compound, symmetry, case, observed, theory, remark, result
elpasolite Rb2KGaF6, -, -, -, DFT-r2SCAN, -, heat of formation -3.1 eV atom⁻¹
Sn2Si4C5Ge, Cm, -, -, DFT-PBEsol, -, D(E) averaged from about 0.4 eV below to about 0.4 eV above E_F 0.125 states/eV per atom
SnO2, P3221, -, "SnO2 (rutile, P42/mnm): band gap 3.6 eV (direct, low temperature)", DFT-HSE06, -, theoretical electronic band gap 3.3 eV
TaON, P4/nmm, -, -, DFT-r2SCAN, -, mass per unit volume 9.99 g/cc; decomposition energy (negative if stable) 283 meV atom⁻¹; E_coh per atom 7.09 eV atom⁻¹
HfO(SO4), Cmcm, -, -, r²SCAN+D4, -, volume per atom 16 Å³/atom
CoO(OH), Pmn21, -, -, DFT-r2SCAN, -, decomposition energy (negative if stable) 14 meV atom⁻¹
RuIr, P4/mmm, -, -, DFT-PBE, -, frequency of the lowest Γ-point optical mode (negative values denote imaginary frequencies) 148.2 cm^-1
MgGa2GeN4, I-42m, -, -, DFT-HSE06, -, theoretical direct band gap 3.45 eV; mass per unit volume 5.27 g/cc; decomposition energy (negative if stable) 26 meV atom⁻¹
SmPdSn, Pnma, -, volume 22.48 Å³/atom (diffraction), DFT-r2SCAN, -, volume per atom 23 Å³/atom
calcite-type InBO3, -, -, bulk modulus 158 GPa (synchrotron powder XRD in a diamond anvil cell at room temperature), DFT-PBE, -, bulk modulus B_0 150 GPa
CuTlTe2, I-42d, -, -, PET-OMAD-S (machine-learned potential), -, volume per atom 31 Å³/atom
NaHg, I213, -, -, DFT-r2SCAN, -, mass per unit volume 7.48 g/cc; E_coh per atom 1.02 eV atom⁻¹; DOS at E_F 0.396 per eV per atom
NaAlSe2, I4/mcm, -, NaAlSe2 (C2/c): volume 24.88 Å³/atom (diffraction), DFT-r2SCAN, -, volume per atom 23 Å³/atom
L12 TiPd3, Pm-3m, +0.8% uniaxial strain along [001], -, DFT-PBEsol, -, phonon-limited basal-plane resistivity at room temperature 12.15 μΩ-cm; phonon-limited electrical resistivity ρ_c at room temperature 11.48 μΩ-cm; λ_e-ph 0.068; electron mean free path at room temperature 43.15 nm
SrTiO3, P4mm, -, "SrTiO3 (Pm-3m): refractive index 2.49; SrTiO3 (cubic perovskite, Pm-3m): electronic permittivity 5.1 (single crystal, ellipsometry); SrTiO3 (phase not stated): size of the birefringence 0.001 (single crystal, 99% 18O-substituted, ferroelectric, approximate low-temperature maximum, zero field, rotating analyzer)", DFT-PBEsol, -, frequency of the lowest Γ-point optical mode (negative values denote imaginary frequencies) -28.23 cm^-1; average electronic part of the relative permittivity 6.250; orientationally averaged refractive index in the long-wavelength limit 2.500; birefringence Δn (n_e − n_o) -0.036
PtSi3P2, P1, -, -, r²SCAN+rVV10, -, mass per unit volume 5.54 g/cc; decomposition energy (negative if stable) -59 meV atom⁻¹; E_coh per atom 5.07 eV atom⁻¹
rhombohedral CsPbF3, -, -, -, HSE06+D3, -, magnetization M 0.0 μ_B/atom
SrZn2As2, P-3m1, -, -, PET-OMAD-S (machine-learned potential), -, "C44 29.76 GPa; ν (Hill average) 0.249; speed of sound (longitudinal, polycrystalline) 4.307 km s⁻¹; polycrystalline transverse sound velocity 2.491 km s⁻¹; θ_D from the mean sound velocity 294.5 K"
Pt2Al3, P-3m1, -3% biaxial strain in the (0001) plane, -, PW91, -, D(E) averaged from about 0.2 eV below to about 0.2 eV above E_F 0.178 states/eV per atom; energy relative to the unstrained structure 24.93 meV atom⁻¹; average in-plane stress (σ_xx + σ_yy)/2 (tensile > 0) -8.491 GPa
Zn3Te2I2, Pmc21, -, -, r²SCAN+D4, -, "electron DOS mass 0.20 mₑ; smallest splitting between the lowest and next conduction bands near the conduction band minimum 0.24 eV; smallest principal value of the conduction-band effective mass tensor 0.18 mₑ; largest principal value of the conduction-band effective mass tensor 0.27 mₑ; splitting between the lowest and next conduction bands at the conduction band minimum 0.30 eV; m*_DOS,h 1.09 mₑ"
CsCl-type SbIn, -, -, "SbIn (F-43m): formation enthalpy -7.44 kcal/mol, or -0.161 eV/atom (298 K)", DFT-PBE, -, heat of formation 0.1 eV atom⁻¹
VO, C2/m, -, -, r²SCAN+U, -, maximum local magnetic moment 1.85 μ_B; absolute spin polarisation at the Fermi level 0.0 %
cristobalite-type BPO4, I-4, +0.5% biaxial strain in the (001) plane, -, DFT-r2SCAN, -, theoretical E_g (direct) 8.421 eV
AgInTe2, I-42d, -, volume 33.02 Å³/atom (diffraction), optB88-vdW, -, volume per atom 36 Å³/atom
Ge2STe, Cm, -2% biaxial strain in the (001) plane, -, DFT-r2SCAN, doubtful, a-axis length 7.550 angstrom
EuGe2-type CaSi2, P-3m1, -, CaSi2 (R-3m): formation enthalpy -151.04 kJ/mol, WC, -, heat of formation -0.4 eV atom⁻¹
zinc-blende AlSb, -, -, band gap 1.65 eV (300 K), DFT-PBEsol, -, theoretical electronic band gap 1.1 eV
Cd2SSe, P-6m2, -, -, DFT-r2SCAN, -, heat of formation -0.6 eV atom⁻¹
Li3AlH6, R-3, -, -, AFQMC on cohesion (with the RPA's size correction), -, AFQMC cohesive energy 2.62 eV atom⁻¹; correlation share of E_coh 27 %
Cd3SnSe5, C222, -, -, r²SCAN+rVV10, -, highest hole effective mass in any crystal direction 1.07 mₑ; separation ΔE between the top valence band and the next lower band at the hole band edge 0.01 eV; smallest splitting between the lowest and next conduction bands near the conduction band minimum 0.99 eV; smallest separation ΔE_min to the next band for near-edge hole states 0.00 eV; splitting between the spin-up and spin-down conduction band minima 0.00 eV; splitting between the spin-up and spin-down valence band maxima 0.00 eV
Mn2(SO4)3, R3, -, -, r²SCAN+rVV10, -, theoretical electronic band gap 0.2 eV
nantokite (CuCl), -, -, "hole mass 2 m_e (from emission band temperature shift, exciton-electron collision emission)", GLLB-SC, -, hole eff. mass (directional harmonic avg.) 1.064 mₑ